- AcZn2GeSi [I4mm]: LDA density 7.93 g/cm³, states at Fermi level 0.37 per eV per atom
- CeRh2P2 [P4/nmm], (100) surface, 4.1 Å film: PBEsol surface energy 1.48 J/m2
- Cs2CrO4 [C2/m]: PBE volume 22.9 Å³/atom [expt.: Cs2CrO4 (Pnma): volume = 20.71 Å³/atom (diffraction)]
- LiNiBeSi [F-43m]: r²SCAN energy above competing phases 47 meV/atom, states at Fermi level 0.23 per eV per atom
- TiMoN2 [P6_3/mmc]: RPBE volume 10.1 Å³/atom
- Cs2UO4 [I4/mmm]: r²SCAN+rVV10 bulk modulus 56 GPa
- Li3Sn [R-3m]: r²SCAN, for the best-conducting or the mean polarisation (remark: above a zero of ε1 at 1.46 eV that is too damped to count) energy of the lowest plasmon for the best-conducting or the mean polarisation 11.96 eV
- ZrTaAl2 [P4/mmm]: r²SCAN (remark: without LO-TO splitting) highest zone-center phonon 315 cm-1
- ilmenite-type NiTiO3: r²SCAN+U volume 10.1 Å³/atom [expt.: volume = 10.11 Å³/atom (diffraction)]
- NaBaFe4As4 [Cmmm]: r²SCAN largest atomic moment 2.90 μB, magnetisation 0.00 T, size of the spin polarisation at Fermi level 0.0 %, lead of parallel spins over the best other order -250 meV per magnetic atom
- Mg2Ni3O8 [C2/m]: r²SCAN+U formation energy -1.46 eV/atom
- TaSb2 [I4/mcm]: MACE-MPA-0 (machine-learned potential) volume 21.9 Å³/atom